## V0.75Mn0.25O2 (space group Pnma, orthorhombic), random solid solution
r2SCAN+U results
volume: 10.7 Å³ per atom

## AlH5Na2 (space group P4/mmm, tetragonal)
SevenNet-l3i5 (machine-learned potential) results
volume: 12.1 Å³ per atom

## SiTe5Zr4 (space group C2/m, monoclinic)
r2SCAN+rVV10 results
volume: 27.1 Å³ per atom

## AsNb2P2Ta (space group Imm2, orthorhombic)
SG4 results
volume: 16.0 Å³ per atom

## Ag2BaCl6K2 (space group C2/m, monoclinic)
r2SCAN+rVV10 results
volume: 30.9 Å³ per atom

## MnPtSe4 (space group P2/m, monoclinic)
r2SCAN+rVV10 results
remark: not the ground state
volume: 21.2 Å³ per atom

## Mg3MoN4 (space group Pmn21, orthorhombic)
r2SCAN meta-GGA results
volume: 12.8 Å³ per atom

## Al11Nb4Ti9 (space group Cmmm, orthorhombic)
r2SCAN meta-GGA results
volume: 16.5 Å³ per atom

## Au4Ge3SbSr2 (space group P-4m2, tetragonal)
r2SCAN meta-GGA results
volume: 22.6 Å³ per atom

## NaS7SiSm3 (space group P63, hexagonal)
r2SCAN meta-GGA results
volume: 21.3 Å³ per atom

## Ba2LaTaO6 (space group R-3), +1.5% uniaxial strain along [1-100]
MACE-MPA-0 (machine-learned potential) results
volume: 16.7 Å³ per atom

## CaFHO (space group R3m, rhombohedral), biaxial ε∥ = -0.8%, (0001) plane
vdW-DF3-opt2 results
volume: 13.4 Å³ per atom

## Fe2PdPt5 (space group I4/mmm, tetragonal)
HSEsol results
remark: not the ground state
volume: 14.3 Å³ per atom

## IrMgP (space group P-62m, hexagonal)
r2SCAN meta-GGA results
volume: 14.6 Å³ per atom

## O5SbTa (space group P4/n, tetragonal)
r2SCAN+D3(BJ)-ATM results
volume: 13.2 Å³ per atom

## La2Mn2O3S2 (space group I4/mmm)
PET-OMat-S (machine-learned potential) results
remark: not the ground state
volume: 17.5 Å³ per atom

## Mg2Ni (space group C2/m, monoclinic)
r2SCAN+rVV10 results
volume: 16.3 Å³ per atom
measured: Mg2Ni (P6222): volume = 17.25 Å³/atom (diffraction)

## N6ScTa3 (space group Ia-3, cubic)
r2SCAN+rVV10 results
volume: 11.7 Å³ per atom

## Cl5Hg2Pa (space group I4/mmm, tetragonal)
r2SCAN+rVV10 results
volume: 31.6 Å³ per atom

## IrO10Si4 (space group P4/ncc, tetragonal)
BEEF-vdW results
volume: 14.7 Å³ per atom

## Bi3SbSeTe5 (space group R3m), +2% biaxial strain in the (0001) plane
HSE06+D3 results
volume: 33.5 Å³ per atom

## ZrTa2SnSe8 (space group P2/m), -2% uniaxial strain along [010]
r2SCAN+rVV10 results
volume: 24.4 Å³ per atom

## MgPd3 (space group Pmmn, orthorhombic), P = 6 GPa
EAM (force field) results
volume: 15.5 Å³ per atom

## Nb3Ru6MnFe2 (space group Immm)
DFT (PBEsol) results
volume: 14.2 Å³ per atom

## PtGeTe (space group Pca21)
DFT (PBEsol) results
volume: 20.4 Å³ per atom

## ordered Mo0.75W0.25O3 (space group P1, triclinic)
PET-MAD-S 1.6 (machine-learned potential) results
volume: 13.3 Å³ per atom

## AlAs2B (space group Pmm2, orthorhombic), biaxial ε∥ = -1.5%, (001) plane
DFT (PBEsol) results
volume: 17.5 Å³ per atom

## Sc3Se2 (space group R-3m)
r2SCAN meta-GGA results
volume: 21.9 Å³ per atom

## AsO8PScV (space group Cm, monoclinic)
r2SCAN meta-GGA results
volume: 11.7 Å³ per atom

## AuLa3Ru2 (space group P4/mmm, tetragonal)
r2SCAN meta-GGA results
volume: 23.8 Å³ per atom

## GeScSe3 (space group Cmc21, orthorhombic)
HSE06+D3 results
volume: 22.6 Å³ per atom

## Ge4La2NiPd (space group Amm2, orthorhombic)
r2SCAN meta-GGA results
volume: 20.2 Å³ per atom